DFT results

1. rhombohedral GeSi7 [R-3m]: r²SCAN volume 22 Å³/atom
2. orthorhombic C12H14O6 [C2221]: r²SCAN+rVV10 volume 9 Å³/atom
3. monoclinic Nd5O4(TeO3)2Cl3 [C2/m]: r²SCAN volume 18 Å³/atom
4. monoclinic Sr3Ni4Zn2 [C2/m]: r²SCAN volume 21 Å³/atom
5. tetragonal Li2HfVO4 [I-4m2]: r²SCAN+U volume 10 Å³/atom
6. monoclinic Fe2Co3Pt2 [C2/m]: r²SCAN volume 13 Å³/atom
7. Mn2CuGa [I4/mmm]: r²SCAN volume 14 Å³/atom
8. triclinic Tl3Co2Br8 [P-1]: r²SCAN+U+rVV10 volume 32 Å³/atom
9. monoclinic AgCu3F9 [P21/m]: r²SCAN volume 12 Å³/atom
10. ScSn [Cmcm]: r²SCAN volume 24 Å³/atom
11. Ta3Ir2PdGaAlIn [Pm], +0.75% uniaxial strain along [001]: r²SCAN volume 16 Å³/atom
12. tetragonal Bi3O4Cl [P4/mmm]: HSE volume 17 Å³/atom; vs lab value: Bi3O4Cl (C2/c): volume 18.66 Å³/atom (293 K, diffraction)
13. scacchite (manganous chloride) [R-3m]: r²SCAN+U+rVV10 volume 23 Å³/atom
14. ZnCdSe2 [P3m1], 4 + 4 superlattice: Stillinger-Weber (force field) volume 25 Å³/atom
15. tetragonal La2NTe [P4/nmm]: r²SCAN+rVV10 volume 26 Å³/atom
16. triclinic Rb2Pb4O7 [P-1]: r²SCAN volume 19 Å³/atom